Measurements on CrPt3 (Pm-3m) find an ordered moment of 2.88 μB (for Cr, polarized neutron diffraction). According to DFT-PBEsol, CrPt3 (space group I4/mmm) (ferromagnetic) has a D(E) averaged from about 0.4 eV below to about 0.4 eV above EF of 1.142 states/eV per atom, a degree of spin polarisation around EF of 48.83 % and a max. atomic spin moment ms of 2.424 μB. At the r²SCAN with HSE06 band edges level, F on the Se site in stannite-type Cu2CdSnSe4 (Δμ at the growth limit of lowest defect ΔHf) (remark: further charges may be stable) shows a defect formation energy E^f for a mid-gap Fermi level of 1.04 eV. At the r²SCAN+rVV10 level, melt-quenched amorphous Hf18.6Sr8.5La7.8Ba3.9O61.2 (remark: a learned potential made the glass) shows a minimum thermal conductivity κ_min at 300 K from the Cahill model of 0.71 W/mK, a glass-limit thermal conductivity from Cahill's formula for T ≫ ΘD of 0.76 W/mK, a longitudinal acoustic (LA) sound velocity vLA of 4.21 km/s and a transverse sound velocity vt of 2.17 km/s. According to r²SCAN+rVV10, melt-quenched amorphous B22.2Si14.8O63 (remark: a learned potential made the glass) has a longitudinal acoustic (LA) sound velocity vLA of 4.48 km/s and a transverse sound velocity vt of 2.52 km/s.